Fe4NiGa2 (space group R-3m), -0.75% biaxial strain in the (0001) plane by PBEsol+DMFT => maximum PM-phase persistent d-shell moment 1.960 μ_B, largest instantaneous d-shell magnetic moment 2.412 μ_B
Mg3Ni20B6 (space group Fm-3m) by DFT-r2SCAN => net magnetization 0.00 μB/atom
TiAl2 (space group I41/amd), Ta incorporated on the Ti sublattice, 1 of 8 replaced by r²SCAN+SOC => DOS within ~0.4 eV of E_F 0.428 states/eV per atom
Ca7Si3N2 (space group P2/m) by DFT-r2SCAN => EFG tensor eigenvalue V_zz for N 0.61 ×10²¹ V/m², asymmetry parameter of the electric field gradient at N 0.56, abs(C_Q) for N 0.300 MHz, highest ν_NQR(N) 0.267 MHz
orthorhombic LaLuO3, Ti incorporated on the Lu sublattice, 1 of 8 replaced by DD-RSH-CAM (remark: doubtful) => theoretical largest gap near E_F 5.084 eV; vs observed: LaLuO3 (Pnma): optical gap = 5.6 eV (at an unstated temperature, on a single crystal)
Ga4BSb5 (space group Imm2) by DFT-PBEsol => lowest optical phonon frequency at Γ (imaginary shown as negative) 46.08 cm-1
La2O2(O2) (space group Amm2) by DFT-r2SCAN (remark: signs depend on the cell's orientation) => Pockels tensor component r13 2.96 pm/V, Pockels tensor component r42 -1.44 pm/V, Pockels tensor component r33 1.37 pm/V, Pockels tensor component r51 1.20 pm/V, Pockels tensor component r23 0.28 pm/V
CsMo2O3(PO4)2 (space group P21/c) by r²SCAN+U => formation energy relative to the convex hull 0.0 meV atom⁻¹, volumetric mass density 3.73 g/cm^3
Na on Ge(111) by DFT-r2SCAN => interfacial energy γ -0.20 J/m2
Fe2Ni3Ir2 (space group C2/m) by DFT-r2SCAN => per-atom electron population of the occupied Fe(3d) states 6.6, occupied Fe 3d band centre relative to E_F -3.30 eV, per-atom electron population of the occupied Ni(3d) states 8.8, occupied Ni 3d band centre relative to E_F -2.24 eV, per-atom electron population of the occupied Ir(5d) states 8.0, occupied Ir 5d band centre relative to E_F -3.53 eV
HfRu2Ge (110) (space group Fm-3m), film thickness 6.6 Å by DFT-HSE06 => theoretical band gap E_g 0.00 eV
a-B2O3 on top of GaSb by dielectric-dependent PBE0 (remark: a learned potential made the glass; this method failed its lab check) => theoretical E_g,ins 10.384 eV
La6RuRh2Ir (space group R3), 99Ru nuclear gamma resonance (NGR) spectrum by DFT-r2SCAN => Ru isomer shift δ (vs. Ru metal) 0.17 mm/s, Ru quadrupole coupling constant -0.40 mm/s, EFG tensor eigenvalue V_zz for Ru -5.22 ×10²¹ V/m², asymmetry parameter of the electric field gradient at Ru 0.00
NbPt2 (space group Immm) by SOGGA11 (remark: without LO-TO splitting) => highest-frequency Γ mode without LO–TO splitting 182 cm-1
NiRh2Cu (space group Pmm2) by r²SCAN + spin-orbit coupling => μ₀M_spin 0.51 T
ZrTe2 (space group P63mc) by r²SCAN+D4 => interlayer slip barrier per unit area 1.07 meV/Å², energy barrier for interlayer sliding at the more resistant gap if two exist 1.07 meV/Å²
C24H23NO5S (space group P1) by DFT-HSE06 => theoretical minimum direct energy gap 3.09 eV, theoretical energy gap including spin-orbit interaction 3.07 eV
MgHf2Zr2 (space group C2/c) by DFT-r2SCAN => unscreened plasma energy of the conduction electrons 2.28 eV, lowest bare plasma energy over all polarisations 2.14 eV, lowest volume plasmon energy E_p 15.74 eV, absorptance averaged over the solar spectrum in the opaque limit 40 %, visible light transmission (VLT) through a 10 nm film 20 %, width of the energy range where the principal components of Re ε differ in sign 0.00 eV
SrGa2Te4 (space group I4/m) by r²SCAN+rVV10 => m_e* in the ab plane 0.32 mₑ, electron effective mass m_e* along the c direction 0.24 mₑ
C18H12ClN2O2Rh (space group P-1) by r²SCAN+rVV10 => average net Bader charge per N atom -1.34 e, average net Bader charge per H atom 0.08 e, average net Bader charge per Rh atom 0.60 e, average net Bader charge per C atom 0.23 e, average net Bader charge per O atom -1.20 e, average net Bader charge per Cl atom -0.63 e
BaSc2Ni9 (space group R-3m) by r²SCAN + spin-orbit coupling => μ₀M_spin 0.14 T
SrHf15O31 (space group P1) by DFT-r2SCAN => elastic stiffness constant C24 14.6 GPa, elastic stiffness constant C25 4.7 GPa, elastic stiffness constant C26 -1.3 GPa, elastic stiffness constant C34 6.7 GPa, elastic stiffness constant C35 8.8 GPa, elastic stiffness constant C36 -0.4 GPa
amorphous Al2O3-Nb2O5 (50 mol% Nb2O5, balance Al2O3) by r²SCAN+rVV10 (remark: a learned potential made the glass; this method failed its lab check; its conductivities tend to be low) => thermal conductivity (Allen-Feldman, 600 K) 1.10 W/m-K
SnGe3RuP4 (space group P1) by DFT-HSE06 => volumetric mass density 5.480 g/cm^3, mean nearest-neighbor separation 2.382 angstrom, cell length a 5.149 angstrom, lattice parameter b 5.841 angstrom, cell parameter along the c axis 6.438 angstrom, mean bond length at the Ge site for 4-fold coordination 2.412 angstrom
Ag3PO4 (space group I-42m), CB electrons by HSE06 + spin-orbit coupling => S (600 K, doping 1e+18 cm⁻³) -473 μV K⁻¹, S (600 K, doping 1e+19 cm⁻³) -278 μV K⁻¹, S (600 K, doping 1e+20 cm⁻³) -109 μV K⁻¹
Ti3Cu4 (space group I4/mmm), -1% uniaxial strain along [001] by DFT-r2SCAN => volume 13.7 A^3/atom; vs observed: unstrained Ti3Cu4 (I4/mmm): volume = 13.86 Å³/atom (diffraction)
ordered Cs0.25Rb0.75HSe (space group P1) by DFT-r2SCAN (remark: without LO-TO splitting) => highest-frequency Γ mode without LO–TO splitting 2368 cm-1
BaNb8O14 (space group Pbam), at 600 K by DFT-r2SCAN => 50% quantile of the κ_L-weighted phonon frequency distribution for a 100 nm grain size 74 cm-1, 90% quantile of the κ_L-weighted phonon frequency distribution for a 100 nm grain size 214 cm-1
ordered CaAuGa1.5Al0.5 (space group Cm), at 2 GPa by DFT-r2SCAN => DOS within ~0.2 eV of E_F 0.279 states/eV per atom
Sc5Si3 on Si(001), with segregated Sr by DFT-r2SCAN => interfacial energy γ 0.76 J/m2
BaFeC (space group P4/nmm) by r²SCAN+rVV10 => strain ε of the layer when freed from the bulk -0.6 %, layer-to-layer distance in the crystal 9.58 angstrom, closest atomic contact between neighboring layers 4.92 angstrom
Na (100) [Im-3m]/NdOCl (001) [P4/nmm] by r²SCAN+rVV10 (remark: this method failed a lab check: work of separation) => W_sep 0.266 J/m2